Task: estimate the SevenNet-0 (machine-learned potential) result for CoRh2Se2S2 (Imma).
Answer: Hill shear modulus 21.66 GPa, VRH-averaged elastic modulus E 60.35 GPa, maximum zone-centre phonon frequency ω_max of the modelled cell 319.1 cm⁻¹, ν_VRH 0.393, polycrystalline longitudinal elastic wave velocity vl 4.338 km s⁻¹ and polycrystalline transverse sound velocity 1.821 km s⁻¹

Task: estimate the r2SCAN result for the (010) surface of Sr8MnHf7N16 (C2/m).
Answer: γ_surf 1.15 J/m^2

Task: estimate the r2SCAN+D3(BJ) result for MgAl2O4 spinel (Fd-3m) (-1.2% uniaxial strain along [111]).
Answer: V/N 9.3 Å3/atom
As measured, unstrained MgAl2O4 (Fd-3m) has a volume of 9.42 Å³/atom (diffraction).

Q: What does PET-OMAD-S (machine-learned potential) give for AlYScMg (F4̄3m)?
A: The V/N is 22.2 Å3/atom.